Simulation summary

SnTeSe4 (space group C2/m)
functional: r²SCAN+rVV10
phonon free energy at 50 K: 22 meV/atom
phonon free energy at 100 K: 16 meV/atom
phonon free energy at 200 K: -10 meV/atom
phonon free energy at 298 K: -47 meV/atom
phonon free energy at 600 K: -205 meV/atom
phonon free energy at 1000 K: -474 meV/atom

AgIn2Se4 (space group P-42m)
functional: r²SCAN+rVV10
Re ε$_r$ at 633 nm wavelength: 4.7
ε″(633 nm): 1.1

Ni$_9$Hf$_2$La (space group R-3m)
functional: r²SCAN
modulus of rigidity (G): 68.8 GPa
E-modulus: 182 GPa
ν: 0.32
ρ$_{calc}$: 10.4 g/cm³
bulk modulus: 171 GPa
universal anisotropy index (5G_V/G$_R$ + K$_V$/K$_R$ − 6): 0.22

tetragonal Ta$_5$Si$_3$(110)/orthorhombic Cs$_2$S$_3$(110) interface
functional: r²SCAN+rVV10
remark: this method failed a lab check: work of separation
interface separation energy: 1.44 J/m^2

Gd$_3$SbO$_7$ (space group Cmcm)
functional: r²SCAN
average on-site force constant of Gd: 208 N/m
average on-site force constant of Sb: 589 N/m
average on-site force constant of O: 191 N/m

Sc$_6$As$_2$TeS$_3$ (space group C2/m)
functional: r²SCAN
bulk modulus B$_0$: 90 GPa

rock-salt potassium bromide, structure from r2SCAN with the rVV10 vdW correction
functional: G0W0 and the Bethe-Salpeter equation, for the lowest exciton, which may be dark or indirect
theoretical optical band gap: 6.70 eV
experimental value: band gap = 7.3 eV (threshold of recombination-luminescence excitation)

ScCa$_7$F$_{16}$ (space group Fm-3m)
functional: PBE0
theoretical E$_{gap}$: 2.46 eV

HgTlNa$_2$Cl$_6$ (space group R3)
functional: r²SCAN+rVV10
unscreened plasma frequency: 1.03 eV
rms Fermi velocity ⟨v_F²⟩^(1/2): 1.83 ×10⁵ m/s
figure of merit ρ$_{0λ}$: 89.4 ×10⁻¹⁶ Ω m²
min. plasma freq.: 0.90 eV
largest principal plasma frequency: 1.26 eV
best-axis ρλ: 62.5 ×10⁻¹⁶ Ω m²

TeSe$_2$ (space group P4$_1$2$_1$2)
functional: PBEsol
remark: doubtful
one-third of the trace of the high-frequency dielectric tensor: 25.07
directionally averaged long-wavelength refractive index: 5.007

Cs2SiF2Br2Cl2 (space group Fmmm)
functional: HSE06+BSE
E$_b$ (lowest direct exciton): 1.589 eV
energy of the lowest optically active exciton: 4.117 eV
index of refraction at 589 nm (excitons included): 1.745

wurtzite BeO (space group P63mc), vacancy of O next to a vacancy of O
functional: HSE06
E$_b$ for E$_F$ = E$_v$ + E$_g$/2 (positive if bound): 0.16 eV
E$_b$ for neutral defects (positive if bound): 0.16 eV

Ge(SeO3)2 (space group P21/c)
functional: r²SCAN
conduction-band effective mass at 22° from the c axis: 0.69 m_e
electron effective mass at 22° from the normal to the bc plane: 0.93 m_e
conduction-band effective mass along b: 2.0 m_e

Hf$_2$Zn$_2$BaO$_7$ (space group I4/mmm)
functional: r²SCAN
elastic stiffness C11: 276 GPa
elastic stiffness C12: 193 GPa
elastic stiffness C13: 101 GPa
elastic stiffness C33: 213 GPa
elastic stiffness C44: 79.4 GPa
elastic stiffness C66: 91.6 GPa

InP/In$_x$Al$_{1-x}$As (x = 0.3125) (substrate: In$_{0.3125}$Al$_{0.6875}$As(001))
functional: HSE06 + spin-orbit coupling
conduction-band offset (In$_{0.3125}$Al$_{0.6875}$As minus InP): 0.527 eV
valence-band offset (InP minus In$_{0.3125}$Al$_{0.6875}$As): -0.056 eV
theoretical band gap E$_g$ of InP: 1.412 eV
theoretical band gap E$_g$ of In$_{0.3125}$Al$_{0.6875}$As: 1.883 eV

Ba4MgSb3O12 (space group Im-3m)
functional: r²SCAN
⟨ε$_2$^inter⟩ (800–2500 nm): 0.29

tetragonal thallium indium ditelluride (space group I4/mcm)
functional: r²SCAN + spin-orbit coupling
remark: The undoped crystal's own electrons and holes change the coefficient by 10 μV/K or more up to 10¹⁸ per cm³ at 600 K and up to 10¹⁹ at 900 K, and the second set's often at heavier doping and lower temperature too. Those values hang on the gap, and on giving electrons and holes the same relaxation time. r2SCAN usually makes a gap too narrow. HSE06 gives these bands a gap of 0.84 eV
thermopower S (undoped, a direction, 300 K): -143 μV/K
thermopower S (undoped, a direction, 600 K): -78 μV/K
thermopower S (undoped, a direction, 900 K): -75 μV/K
undoped thermopower at 300 K with ∇T along c: -1030 μV/K
undoped thermopower at 600 K with ∇T along c: -569 μV/K
undoped thermopower at 900 K with ∇T along c: -408 μV/K

Ti3SnO8 (space group P2)
functional: r²SCAN
mean polar LO phonon energy: 86 meV

SrBi3O6 (space group R-3)
functional: r²SCAN
net spin moment: 0.10 μ_B/atom

BiTlO$_3$ (space group R3c), (10-10) surface
functional: r²SCAN+rVV10
surface EA (semi-local DFT): 4.11 eV
surface semilocal IP: 5.90 eV

CsRbSiO3 (space group C2/m), (010) surface
functional: r²SCAN
surface energy: 0.25 J/m^2

Ta5Ru (space group P4/mmm)
functional: r²SCAN
heat of formation: -0.21 eV/atom

HfGeS (space group P4/nmm)
functional: r²SCAN
pressure dependence ∂ν$_i$/∂P of the highest-frequency vibration: 2.9 cm-1/GPa
Grüneisen parameter of the highest-frequency mode: 1.27
smallest Gruneisen parameter of phonon modes at 50 cm-1 and above: 0.9
elastic bulk modulus: 133 GPa

Ir$_3$Ca$_2$As$_4$ (space group P4mm), uniaxially strained by +0.75% along [001]
functional: r²SCAN
unit-cell parameter a: 4.146 angstrom
c: 10.03 angstrom
ρ$_{calc}$: 9.215 g/cm³
mean NN distance: 2.595 angstrom
distance from arsenic to the closest atom in its first coordination shell: 2.387 angstrom
longest center-to-vertex distance in the As coordination polyhedron: 2.529 angstrom

YAg3Te3 (space group R-3)
functional: r²SCAN+rVV10
single-axis rms displacement u$_{rms}$ (Ag, 0 K): 0.053 angstrom
single-axis rms displacement u$_{rms}$ (Y, 0 K): 0.046 angstrom
single-axis rms displacement u$_{rms}$ (Te, 0 K): 0.041 angstrom

B2 VTc(111)/rhombohedral NiBr$_2$(0001) contact
functional: r²SCAN+rVV10 with HSE06 band edges
remark: this method failed a lab check: a barrier's change between two metals on one substrate
Schottky barrier height for electrons: 1.05 eV
Schottky barrier height for holes: 2.23 eV

K3Sc7Zr3S15 (space group Cm)
functional: r²SCAN
mean atomic volume: 22.7 Å³/atom

Zr6Ru5Pt (space group Immm)
functional: r²SCAN
density of electronic states at ε$_F$: 0.61 per eV per atom

Ga$_3$AgCa (space group I-4m2)
functional: PBEsol
lowest optical phonon frequency at Γ (imaginary shown as negative): 57.46 cm⁻¹
phonon-induced electrical resistivity parallel to the basal plane at 300 K: 17.11 micro-ohm cm
phonon resistivity ρ$_{ph}$ parallel to c at T = 300 K: 14.93 micro-ohm cm
λ$_e$-ph: 0.478
electron mean free path at 300 K: 8.533 nm

MnTeO$_2$ (space group R-3m)
functional: r²SCAN+U
R(450 nm): 55 %
R(550 nm): 60 %
R(633 nm): 63 %
R(650 nm): 63 %

Al$_3$Ag$_4$ (space group Cm)
functional: r²SCAN
imaginary part of the dielectric constant due to interband transitions at 0.5 eV: 125
imaginary part of the dielectric constant due to interband transitions at 0.75 eV: 81
imaginary part of the dielectric constant due to interband transitions at 1 eV: 53
imaginary part of the dielectric constant due to interband transitions at 1.25 eV: 39
imaginary part of the dielectric constant due to interband transitions at 1.5 eV: 30
imaginary part of the dielectric constant due to interband transitions at 2 eV: 18

LuCo2As2 (space group I4/mmm, #139)
functional: SevenNet-l3i5 (machine-learned potential)
lowest optical phonon frequency at Γ (imaginary shown as negative): 74.86 cm⁻¹